Calculated properties

Within HSE06, Hf-site Ga next to Hf-site Ga (Ga_Hf–Ga_Hf) in ordered Hf0.5Zr0.5O2 (Pc) (an ordered alloy) (remark: the host may rearrange around Ga_Hf–Ga_Hf(0)) is found to have a metastable acceptor ionization energy (0/-) of 2.04 eV and a metastable (0/-) charge transition level below the CBM of 3.54 eV.
the A15 Nb3Au(100)/triclinic HfZrO4(001) [baddeleyite (001)] interface was studied in r2SCAN+rVV10 with HSE06 band edges (remark: this method failed a lab check: a barrier's change between two metals on one substrate), where its Schottky barrier height for electrons equals 0.89 eV and its Schottky barrier height for holes equals 4.48 eV.
FeAsSe (P21/c) was studied in r2SCAN shifted to the HSE06 gap, where its b-axis refractive index at 589 nm equals 4.70, its n at 589 nm along the indicatrix axis 11° from the crystallographic c axis equals 4.82 and its refractive index at 589 nm for light polarized at 12° to a equals 5.21.
As2O3 (P-421c) was studied in PBEsol, where its me* equals 0.63 m_e.
Ti4O5F (C2) was studied in r2SCAN, where its mass density equals 4.57 g/cm^3, its E_hull (compound itself excluded from the hull) equals 62 meV per atom and its cohesive energy equals 6.48 eV per atom.
Within HSE06, B19 MoIr (-1% biaxial strain in the (001) plane) is found to have a lowest zone-center optical phonon frequency (negative if imaginary) of 67.22 cm^-1.
monoclinic FrKSnS3 (C2/m) was studied in r2SCAN+rVV10, where its theoretical smallest direct gap equals 2.67 eV, its theoretical band gap in the presence of spin-orbit coupling equals 2.66 eV and its theoretical minimum direct band gap with spin-orbit coupling equals 2.66 eV.
BaAg2Ga2 (I4/mmm) was studied in r2SCAN, where its Ba-site Vzz equals -0.38 ×10²¹ V/m², its quadrupole asymmetry parameter for barium equals 0.00, its modulus of the barium nuclear quadrupole coupling e²Qq/h equals 2.17 MHz, its Ba NQR frequency ν_NQR (highest line) equals 1.09 MHz, its Ag-site Vzz equals 9.14 ×10²¹ V/m² and its quadrupole asymmetry parameter for silver equals 0.00.
F-site O (O_F) in triclinic Ba(PF6)F (P-1) (site 2i at 0.4 0.69 0.25, in the growth that favours it most) was studied in r2SCAN with HSE06 band edges, where its defect formation energy of the +1 charge state for EF at the valence band edge equals 0.68 eV, its defect formation energy of the 0 charge state for EF at the valence band edge equals 2.05 eV and its defect formation energy of the -1 charge state for EF at the valence band edge equals 5.05 eV.
monoclinic PdGeS3 (C2/m) was studied in r2SCAN+rVV10 shifted to the HSE06 gap, where its theoretical onset energy in excess of the band gap Eg equals 0.37 eV, its direct-transition absorption onset at α = 10 × 10⁴ cm⁻¹ equals 2.91 eV, its absorption coefficient at 589 nm from direct transitions equals 0.00 per μm and its ideal PCE at 0.5 μm absorber thickness (direct transitions only) equals 9.1 %.
Fe3S (I-4) was studied in r2SCAN (remark: metallic, and in good metals electrons carry most of the heat), where its Pugh's ratio B/G equals 3.87, its longitudinal wave velocity equals 5.25 km s⁻¹, its shear-wave speed cs equals 2.30 km s⁻¹, its average elastic wave velocity vm equals 2.60 km s⁻¹, its T_Debye equals 335 K and its theoretical minimum κL equals 1.0 W m-1 K-1. Experimentally, it has a longitudinal speed of sound of 5.482 km/s (tetragonal, magnetic, powder, 300 K, NRIXS with equation of state), a transverse speed of sound of 2.558 km/s (tetragonal, magnetic, powder, 300 K, NRIXS with equation of state) and a mean speed of sound of 2.88 km/s (tetragonal, magnetic, powder, 300 K, NRIXS).
tetragonal Nb2Mo3 (P4/mmm) was studied in r2SCAN, where its plasma energy equals 7.59 eV, its rms Fermi velocity ⟨v_F²⟩^(1/2) equals 8.32 ×10⁵ m/s, its ρ0 × λ equals 7.49 ×10⁻¹⁶ Ω m², its minimum plasma frequency equals 7.07 eV, its ħω_p (max) equals 7.84 eV and its resistivity–mean free path product along the best axis equals 7.04 ×10⁻¹⁶ Ω m².
rhombohedral CdMgSSe (R3m) was studied in LDA (remark: doubtful: it includes the strain energy of another functional's geometry), where its formation energy equals -0.97 eV per atom.
Within r2SCAN+rVV10, orthorhombic AlSeI (Pca2_1) is found to have an avg. Bader vol. (Al) of 6.4 Å³, an avg. Bader vol. (Se) of 38.2 Å³ and an avg. Bader vol. (I) of 52.6 Å³.
orthorhombic Cs2Au3Tl (Pmma) was studied in r2SCAN, where its Tl-site Vzz equals 23.9 ×10²¹ V/m² and its quadrupole asymmetry parameter for thallium equals 0.03.
a film of B2 ErMg(100) on tetragonal SrMoO4(001) was studied in r2SCAN+rVV10 (remark: this method failed a lab check: work of separation), where its work of separation per unit area equals 2.02 J/m2.
Al5PAs3Sb (Imm2) was studied in PET-OMAD-S (machine-learned potential), where its lowest zone-center optical phonon frequency (negative if imaginary) equals 59.37 cm^-1.
monoclinic CuCo3(PO4)4 (010) (Pm) (top layer O, then O and CuCoP2O4, from the bulk band edges) was studied in r2SCAN, where its conduction band minimum below the vacuum level equals 7.92 eV.
Within r2SCAN, abrupt SiO2/Si(001) interface containing interstitial chlorine (1.69×10¹⁴ per cm²) (remark: another sort of site lies lower; a nearly equal site gives another shift; includes band bending; an idealized interface; this method failed its lab check) is found to have a dopant-induced potential step at the SiO2/Si interface (positive when SiO2 bands rise relative to Si) of 0.71 eV.
tetragonal AuGaTe2 (P-4m2) was studied in r2SCAN+rVV10, where its formation energy equals -0.20 eV per atom.
Within B3LYP, trigonal ZrP2O6F2 (P-3m1) is found to have a theoretical band gap of 6.32 eV.
Within LDA, hexagonal Ti3Ni3Si2Ge (P-6) is found to have a formation energy of -0.84 eV per atom.
Within r2SCAN+U, monoclinic CuZnCoF6 (C2/c) is found to have a root-mean-square displacement of Cu along one axis at 0 K of 0.042 Å, a root-mean-square displacement of Zn along one axis at 0 K of 0.044 Å, a root-mean-square displacement of Co along one axis at 0 K of 0.043 Å and a root-mean-square displacement of F along one axis at 0 K of 0.062 Å.
Ag on the Ba site (Ag_Ba) in orthorhombic BaAg2SnSe4 (I222) (in the growth that favours it most) was studied in r2SCAN+rVV10 with HSE06 band edges, where its defect formation energy of the 0 charge state for EF at the valence band edge equals 0.39 eV, its defect formation energy of the -1 charge state for EF at the valence band edge equals 0.42 eV and its defect formation energy of the -2 charge state for EF at the valence band edge equals 1.54 eV.
Within r2SCAN, trigonal NH4NaLi2Lu3Be2F17 (P31c) is found to have an epitaxial strain on GaN(0001) at the optimal symmetry-conserving lattice match of 0.0 %, a MCIA on GaN(0001) (mismatch ≤ 2%) of 26 Å², an in-plane strain for the best simple symmetry-conserving match to (0001)-oriented GaN of 0.0 % and an epitaxial strain on GaN(0001) (best simple match) of 0.0 %.
TiSe2Br2 (C2/m) was studied in rVV10, where its lowest zone-center optical phonon frequency (negative if imaginary) equals 55.13 cm^-1.
Within r2SCAN, tetragonal LaAu2GeSi (I4mm) is found to have an unscreened free-carrier plasma energy ħω_p of 4.81 eV, a position of the lowest plasmon resonance of 13.24 eV, an opaque-surface solar absorptance α_sol of 44 %, a visible light transmission (VLT) through a 10 nm film of 22 %, a spectral width of the indefinite-permittivity range of 0.00 eV and a mean interband ε″ (800–2500 nm) of 24.
monoclinic ordered Ga0.25Al0.75N (001) (Pm) (top layer GaN, then AlN, from the bulk band edges) was studied in HSE06, where its valence band maximum below the vacuum level equals 6.74 eV.
trigonal beryllium monosulfide (P-3m1) was studied in MACE-MPA-0+D3(BJ) (machine-learned potential), where its ΔE relative to the WZ phase equals 110.0 meV per atom.
Within r2SCAN, Mo6GeSi (Pm-3) is found to have a L* (CIELAB colour) of 81, an a* coordinate in CIELAB color space of 0.00, a b* value of -2 and a chroma (C*ab) of 2.
Within r2SCAN + SOC, n-type conduction in triclinic ZnInGaTe2Se2 (P1) is found to have a highest power factor normalised by the relaxation time at 300 K of 4.1 ×10¹⁰ W/(m K² s), a highest power factor normalised by the relaxation time at 600 K of 16 ×10¹⁰ W/(m K² s) and a highest power factor normalised by the relaxation time at 900 K of 34 ×10¹⁰ W/(m K² s).
tetragonal CaScSb (I4/mmm) was studied in r2SCAN+rVV10, where its total magnetic moment per atom equals 0.25 μ_B/atom.